* VReSi4 in F222: r2SCAN highest zone-centre vibrational wavenumber excluding the longitudinal-optical (LO) shift 451 1/cm, minimum optical vibrational frequency 175 1/cm, RMS phonon frequency 300 1/cm
* H2Hf2Pd in I4/mmm: r2SCAN highest zone-centre vibrational wavenumber excluding the longitudinal-optical (LO) shift 1209 1/cm, minimum optical vibrational frequency 99 1/cm, ν(H) for oscillation in unison with its own images 1150 1/cm
* K2PdSb2 in Cmcm: r2SCAN+rVV10 highest zone-centre vibrational wavenumber excluding the longitudinal-optical (LO) shift 231 1/cm
* P2Tc in Pnnm: r2SCAN highest zone-centre vibrational wavenumber excluding the longitudinal-optical (LO) shift 444 1/cm, minimum optical vibrational frequency 85 1/cm, RMS phonon frequency 275 1/cm
* scheelite-type zirconium orthogermanate: r2SCAN highest zone-centre vibrational wavenumber excluding the longitudinal-optical (LO) shift 794 1/cm, frequency of the most intense Raman mode in the 700–1400 cm⁻¹ range 794 1/cm, differential Raman cross-section per unit volume of the most intense peak between 700 and 1400 cm⁻¹ 75.5 10⁻⁹ per cm and steradian, combined scattering efficiency of all Raman peaks from 700 to 1400 cm⁻¹ (longitudinal optical phonons omitted) 121.0 10⁻⁹ per cm and steradian, integrated intensity of the strongest Raman peak between 700 and 1400 cm⁻¹ relative to the whole spectrum 15 % [measured: highest zone-centre phonon 802 cm⁻¹ (powder, Raman spectroscopy)]
* Cs3HPt in Pm-3m: r2SCAN+rVV10 highest zone-centre vibrational wavenumber excluding the longitudinal-optical (LO) shift 744 1/cm, position of the strongest IR band 744 1/cm, fraction of the total IR intensity in the strongest line 96 %, IR intensity of the strongest mode 4359 km/mol per formula unit, volume-normalized sum of all IR mode intensities 26.80 km/mol per Å³
* double perovskite AlH6K2Na: r2SCAN highest zone-centre vibrational wavenumber excluding the longitudinal-optical (LO) shift 1590 1/cm, position of the strongest IR band 757 1/cm, fraction of the total IR intensity in the strongest line 65 %, IR intensity of the strongest mode 9262 km/mol per formula unit, volume-normalized sum of all IR mode intensities 110.64 km/mol per Å³
* Cs2GeS4Zn in C2: r2SCAN+rVV10 highest zone-centre vibrational wavenumber excluding the longitudinal-optical (LO) shift 403 1/cm, frequency of the most intense Raman mode in the 120–400 cm⁻¹ range 366 1/cm, differential Raman cross-section per unit volume of the most intense peak between 120 and 400 cm⁻¹ 425.1 10⁻⁹ per cm and steradian, combined scattering efficiency of all Raman peaks from 120 to 400 cm⁻¹ (longitudinal optical phonons omitted) 801.7 10⁻⁹ per cm and steradian, integrated intensity of the strongest Raman peak between 120 and 400 cm⁻¹ relative to the whole spectrum 46 %